| Crystal | Symmetry | Case | Functional | Remark | Result | measured |
|---|---|---|---|---|---|---|
| delafossite cuprous aluminate | R-3m | - | r2SCAN, under hydrostatic pressure | - | B (hydrostatic compression) 181 GPa | - |
| trigonal ZrSiC2 | P3m1 | ε_biax = -3% in the (0001) plane | r²SCAN | - | cell parameter a 3.277 Å; lattice constant c 5.558 Å; mass density 4.605 g/cm^3; nearest-neighbor distance averaged over all atoms 1.944 Å; shortest center-to-vertex distance in the Si coordination polyhedron 1.861 Å; maximum first-shell Si–neighbour separation r_max 1.966 Å | - |
| hcp magnesium metal | P6_3/mmc | - | GGA-PBEsol | - | elastic modulus C13 21.98 GPa; elastic modulus C33 73.25 GPa; elastic modulus C44 19.88 GPa; ν_H 0.275; polycrystalline P-wave velocity 6.017 km/s; polycrystalline shear wave velocity 3.351 km/s | C13 = 20.8 GPa (single crystal), C33 = 61.35 GPa (hcp, single crystal, 298 K, adiabatic), C44 = 16.4 GPa (experimental value quoted from the AIP Handbook), Poisson's ratio = 0.29 (polycrystal, 295 K), longitudinal speed of sound = 5823 m/s (293 K), transverse speed of sound = 3.05 km/s (polycrystal, 295 K) |
| tetragonal Y2Zn2In | P4/mbm | wavelength: 300, thickness: 10 | GGA-PBE | - | lowest of the three principal plasma energies 3.19 eV; R at 300 nm 46 %; plasmonic figure of merit −ε′/ε″ at 300 nm 0.23; CIE L* 77; CIE a* 1; b* value 2 | - |
| zinc-blende ZnS | - | (001) biaxial strain, ε_∥ = +2.4%, ε_⊥ = 0 | DFT-LDA | - | lowest zone-centre optic mode frequency (negative when imaginary) 270.4 1/cm | - |
| cubic Ni3Ga4Si3 | Im-3m | - | a learned potential, quasi-harmonic to first order, on a structure that the potential relaxed and DFT didn't | - | orientationally averaged coefficient of linear thermal expansion α at room temperature from a machine-learned interatomic potential 16.2 ppm/K; linear thermal expansivity α averaged over 300–1000 K with a machine-learned force field 17.2 ppm/K; mean Grüneisen constant at room temperature using a machine-learned force field 2.13; (∂P/∂T)_V at room temperature from a machine-learned interatomic potential 5.83 MPa/K; α_a(300 K) from a machine-learned interatomic potential 16.2 ppm/K; α_b (300 K, MLIP) 16.2 ppm/K | - |
| Cs2MoO2S2 | C2/c | - | r²SCAN | - | electronic dielectric constant 3.37 | - |
| B2 RhAl | Pm-3m | -1% uniaxial strain along [111] | DFT-LDA | - | calculated energy gap 0.00 eV | - |
| RbCd(NO2)3 | R3 | - | HSE | - | calculated minimum direct band gap 4.19 eV | - |
| tetragonal B3N2As | I-4m2 | - | GGA-PBEsol | - | cell parameter a 2.830 Å; lattice constant c 12.13 Å; mass density 4.628 g/cm^3; nearest-neighbor distance averaged over all atoms 1.698 Å | - |
| tetragonal TaSiC2 | P-4m2 | - | vdW-DF-cx | - | formation energy per atom 0.01 eV/atom | - |
| orthorhombic K2SbO2(PO4) | Pnma | - | r2SCAN+rVV10 | - | volume 15.0 Å³/atom | volume = 15.32 Å³/atom (diffraction) |
| trigonal GeSSe | P3m1 | - | PET-OMat-S+D3(BJ) (machine-learned potential) | - | elastic modulus C44 7.19 GPa; ν_H 0.297 | - |
| tetragonal U2Ru2Sn | P4/mbm | - | r²SCAN | - | mass density 13.10 g/cm^3; cohesive energy 5.72 eV/atom; total DOS at the Fermi energy 0.97 per eV per atom | - |
| tetragonal Li2SrAg2 | I4/mmm | - | r²SCAN | - | volume 23.5 Å³/atom | - |
| rhombohedral GaAlP2 | R3m | - | r²SCAN | - | orientationally averaged effective hole mass (harmonic average) 0.283 m_e | - |
| K3Cu3P2 | R-3m | - | r2SCAN+rVV10 | - | volume 22.6 Å³/atom | volume = 23.53 Å³/atom (diffraction) |
| tetragonal K3SiF7 | P4/mbm | - | HSE | - | calculated minimum direct band gap 8.58 eV | - |
| monoclinic MgSiO2(OH)2 | P2_1/c | - | r2SCAN+rVV10 | - | incompressibility 197 GPa | - |
| platinum(IV) sulfide | - | nanosheet, two monolayers in the same orientation, sulfur above sulfur | PBE+D3(BJ) | - | interlayer binding energy E_b of the two sheets 0.268 J m⁻² | - |
| trigonal Li3RhAl2 | P3m1 | - | r²SCAN | - | formation energy per atom -0.39 eV/atom | - |
| orthorhombic TiCuGaSi | Pmmm | - | r2SCAN+rVV10 | - | volume 13.5 Å³/atom | - |
| cubic LiGa | Fd-3m | - | GGA-PBEsol | without LO-TO splitting | top zone-centre optical mode 366 1/cm | - |
| karrooite (MgTi2O5) | Cmcm | - | SCAN | doubtful | average electron effective mass 1.89 m_e | - |
| orthorhombic CaIr5B4 | Fmm2 | - | GGA-PBE | - | net magnetic moment μ 0.00 μB/atom | - |
| WRuGe2 | Fm-3m | - | GGA-PBEsol | - | θ_D from elastic constants 269.5 K | - |
| CaBiO2I | Cmcm | - | HSE | - | calculated minimum direct band gap 4.13 eV; mass density 6.22 g/cm^3; energy relative to competing phases -91 meV per atom | - |
| hexagonal diamond Si | P63/mmc | - | GGA-PBEsol | doubtful: the gap is so narrow that the bands may be inverted | average electron effective mass 0.27 m_e | Si (phase not stated): electron mass = 0.19 m_e (smallest effective mass) |
| cubic cesium hexachloroosmate | Fm-3m | - | r2SCAN+rVV10 | - | mass density 4.28 g/cm^3; energy relative to competing phases -72 meV per atom; cohesive energy 3.56 eV/atom | density = 4.24 g/cm³ (cubic) |
| tetragonal Ba3Y2O6 | I4/mmm | - | rSCAN | - | calculated energy gap 2.96 eV | - |
| tetragonal CuPt | P4/mmm | neutral copper vacancy (next to 12 Cu), supercell of 24 atoms, under platinum-rich conditions | r2SCAN+rVV10 | doubtful: it includes the strain energy of another functional's geometry | energy of formation 1.30 eV | - |
| monoclinic NaGdHgO3 | P2_1/m | - | r²SCAN | - | shear modulus μ 22 GPa; tensile modulus 58 GPa | - |